First-principles data

Crystal & Symmetry & System & Method & Remark & Result & experiment \\
\hline
KSbOSe & Cc & 121Sb Mössbauer spectrum & r2SCAN+rVV10 & - & antimony isomer shift referenced to InSb -3.12 mm/s; e²qQ for Sb 13.83 mm/s; Sb-site V$_{zz}$ -31.5 ×10²¹ V/m²; Sb quadrupolar asymmetry parameter η$_{Q}$ 0.34 & - \\
Bi$_{3}$IrS$_{6}$ & P2$_{1}$/m, monoclinic & - & r2SCAN+rVV10 & - & centre of gravity of the occupied S 3p states with respect to the top of the valence band -3.24 eV & - \\
ZnGa2GeN4 & I-42m & temperature: 600, bands: hse06, doping: 19 & Boltzmann transport at a constant relaxation time (r2SCAN's bands fitted to HSE06's, with spin-orbit coupling) & - & n-type Seebeck coefficient S (10¹⁹ cm⁻³, 600 K, CRTA) -193 μV/K; electron inertial (conductivity) effective mass at 600 K for n = 10¹⁹ cm⁻³ 0.23 mₑ; N$_{v}$*K* (n-type, 10¹⁹ cm⁻³, 600 K) 0.9; maximum n-type power factor at 600 K (τ = 10 fs) 5.1 μW/(cm K²); doping-optimised n-type power factor along the most favourable axis at 600 K for a 10 fs scattering time 5.2 μW/(cm K²); peak σS² along the most favorable axis relative to σS² along the least favorable axis at equal n-type doping (600 K) 1.0 & - \\
PdAsSe & P213 & (100) surface & the study of adsorption in HSE06+D4 (starting from r2SCAN's structures) & - & OH adsorption energy (HSE06+D4) 0.12 eV; O adsorption energy (HSE06+D4) 1.53 eV; E$_{ads}$(O) − E$_{ads}$(OH) (HSE06+D4) 1.40 eV & - \\
Ta3Mo2Fe & P4/mmm & - & DFT (r2SCAN) & - & maximum ρλ over the transport axes 23.5 ×10⁻¹⁶ Ω m² & - \\
ThCN & C2/m, monoclinic & - & r2SCAN with spin–orbit coupling & - & intrinsic σ/τ along the most conductive axis at 900 K 0.0025 ×10¹⁸ per Ω m s; undoped σ/τ along the second-best conducting axis at 900 K 0.0015 ×10¹⁸ per Ω m s; σ$_{3}$/τ (undoped, 900 K) 7.5e-05 ×10¹⁸ per Ω m s & - \\
amorphous silicon aluminum oxynitride (Si$_{0.68}$Al$_{0.32}$O$_{0.439}$N$_{0.934}$) & - & - & r2SCAN+rVV10 & a learned potential made the glass & high-frequency relative permittivity (ε$_{∞}$) 3.55; static dielectric constant ε$_{0}$ 7.99 & - \\
FrSbCl$_{4}$ & C2/m, monoclinic & - & r2SCAN+rVV10 & - & ΔE(VB1–VB2) 0.03 eV & - \\
C$_{3}$H$_{14}$FInN$_{2}$O$_{6}$P$_{2}$ & P-1, triclinic & - & r2SCAN+rVV10 & - & average Bader volume of F 15.0 Å3 & - \\
SrAg2GeF8 & P2/m & (001) surface, ending in half a plane of Ag over F, from the bulk band edges & DFT (r2SCAN) & - & surface EA 3.00 eV & - \\
Sc$_{4}$Ni$_{3}$Si & Pmm2, orthorhombic & - & DFT (r2SCAN) & - & elastic stiffness C11 102 GPa; elastic stiffness C12 95.3 GPa; elastic stiffness C13 80.7 GPa; elastic stiffness C22 147 GPa; elastic stiffness C23 95.1 GPa; elastic stiffness C33 136 GPa & - \\
crystalline Ti3Hf on amorphous Al2O3 with 7 O/nm² between them & - & - & r2SCAN with HSE06 band edges & a learned potential made the glass; doubtful & Φ$_{Bp}$ 4.931 eV & - \\
P21/c TaON(100) on R-3c IrF3(01-12) & - & - & r2SCAN+rVV10 with HSE06 band edges & - & valence band step from the substrate to the film -0.82 eV; conduction band step from the substrate to the film -0.97 eV & - \\
BaMnCr$_{2}$O$_{8}$ & P-3m1, trigonal & - & r2SCAN+U & - & magnetization M 0.42 Bohr magnetons per atom & - \\
BeCdSn$_{2}$As$_{4}$ & I-4, tetragonal & $\mathrm{O_{As}}$ center & r2SCAN+rVV10 with HSE06 band edges & - & ZPL energy for electron capture by the 0 charge state 0.64 eV; reorganisation energy λ for electron capture by a centre of charge 0 0.39 eV; average phonon energy ⟨ħω⟩ for electron trapping at a defect of charge 0 25 meV; Huang–Rhys factor (lower bound) for electron capture in the 0 charge state 15.8; classical ΔE$_{b}$ for nonradiative electron capture at charge 0 0.04 eV & - \\
La$_{8}$Si$_{5}$As & I-4, tetragonal & - & DFT (r2SCAN) & - & elastic stiffness C16 -0.4 GPa & - \\
hexagonal tetraphosphorus decaoxide & - & - & optB86b-vdW & - & unit cell dimension a 10.040 Å; c-axis length 13.551 Å & a = 10.229, c = 13.526 Å (diffraction) \\
B2 ScAl & Pm-3m & dilute Sn solute & DFT (r2SCAN) & it replaces Al; with a chemical potential of -0.76 eV for the replaced atom & enthalpy of solution from the pure element -0.58 eV & - \\
EuGa$_{2}$Si$_{2}$O$_{8}$ & P-3, trigonal & - & DFT (r2SCAN) & - & average self-force constant of Eu 85 N/m; average self-force constant of Ga 396 N/m; average self-force constant of Si 746 N/m; average self-force constant of O 320 N/m & - \\
MnFeSe$_{2}$I & C2/m, monoclinic & - & r2SCAN+rVV10 & - & volume 25.1 Å^3/atom & - \\
Ti (0001)/rock salt-structured TiC (001) interface & - & - & r2SCAN+rVV10 & this method failed its lab check & reversible work per unit area to separate the interface into two free surfaces 3.91 J m-2; adhesion energy W$_{ad}$ (capped at twice the metal's surface energy) 3.91 J m-2; Young contact angle θ$_{Y}$ 51 deg & - \\
4H-SiC & P63mc & B on C's site next to Ga on Si's site & DFT (r2SCAN) & - & relative energy of the most stable configuration found at 3.61 Å separation (q = -2, closest pair set to zero) -0.47 eV & - \\
MgHg4S5 & I-4m2 & neutral Mg vacancy, Mg-rich & r2SCAN+rVV10 & - & change in total magnetization 0.0 μ_B & - \\
LaRhIrGa$_{2}$ & I-4m2, tetragonal & - & DFT (r2SCAN) & - & mean atoms-in-molecules (AIM) charge on La 1.62 e; mean atoms-in-molecules (AIM) charge on Rh -0.73 e; mean atoms-in-molecules (AIM) charge on Ir -1.17 e; mean atoms-in-molecules (AIM) charge on Ga 0.14 e & - \\
Sr$_{5}$V$_{3}$O$_{12}$Br & P6$_{3}$/m, hexagonal & T/K = 300 & DFT (r2SCAN) & - & lattice thermal conductivity at a grain size of 100 nm 0.90 W/(m K); constant-volume heat capacity 2.02 MJ/(m³ K) & - \\
LiSr$_{2}$TcH$_{6}$ & P-3m1, trigonal & - & DFT (r2SCAN) & - & in-plane (ab) hole effective mass 12 mₑ; c-axis hole mass m$_{h}$,c 8.0 mₑ & - \\
Ba$_{3}$Ta$_{2}$Se$_{9}$ & P2$_{1}$/c, monoclinic & - & optB86b-vdW & - & E$_{f}$ -1.33 eV/atom & - \\
Rb$_{2}$LiGdBr$_{6}$ & Fm-3m, cubic & - & r2SCAN+rVV10 & - & Rb-site V$_{zz}$ 0.00 ×10²¹ V/m²; Li-site V$_{zz}$ 0.00 ×10²¹ V/m²; Gd-site V$_{zz}$ 0.00 ×10²¹ V/m²; Br-site V$_{zz}$ 7.73 ×10²¹ V/m²; Br quadrupolar asymmetry parameter η$_{Q}$ 0.00; magnitude of C$_{Q}$(Br) 57.7 MHz & - \\
lanthanum monogermanide(150) slab & Cmcm, orthorhombic & - & DFT (r2SCAN) & - & electron work function 2.78 eV & - \\
Ba2SnS4 & P21/c & at 300 K & r2SCAN+rVV10 & - & upper cut-off frequency enclosing 50% of the integrated spectral thermal conductivity κ(ω) 27 cm^-1; upper cut-off frequency enclosing 90% of the integrated spectral thermal conductivity κ(ω) 105 cm^-1 & - \\
C$_{4}$H$_{8}$CdCl$_{2}$N$_{8}$ & P2$_{1}$/c, monoclinic & - & r2SCAN+rVV10 & - & elastic stiffness C44 15.6 GPa; elastic stiffness C55 14.1 GPa; elastic stiffness C66 6.7 GPa; elastic stiffness C15 -6.0 GPa; elastic stiffness C25 -3.3 GPa; elastic stiffness C35 -18.6 GPa & - \\
BaB2S4 & Cc & (010) surface, ending in S over Ba, from the bulk band edges & DFT (r2SCAN) & - & surface EA 2.73 eV & - \\